InCsSiO4 (space group Imm2) by DFT-r2SCAN -> mean atomic volume 19 A^3/atom
alpha-cristobalite SiO2 (space group P41212) by rSCAN -> mean atomic volume 14 A^3/atom; vs lab value: volume 14.11 Å³/atom (10 K, diffraction)
Cs2Hg3I8 (space group Cm) by r²SCANh -> mean atomic volume 48 A^3/atom; vs lab value: volume 45.23 Å³/atom (294 K, diffraction)
Y4Ba4K8Se11SI3Br (space group Pm) by DFT-r2SCAN -> mean atomic volume 34 A^3/atom
AlPtSbO6 (space group P42nm) by DFT-r2SCAN -> mean atomic volume 10 A^3/atom
ReCoGe (space group P63/mmc) by HISS -> mean atomic volume 12 A^3/atom
PdNa2H6 (space group Fm-3m) by PET-MAD-S 1.6 (machine-learned potential) -> mean atomic volume 11 A^3/atom
pyrite-type SiN2 by DFT-r2SCAN -> mean atomic volume 7 A^3/atom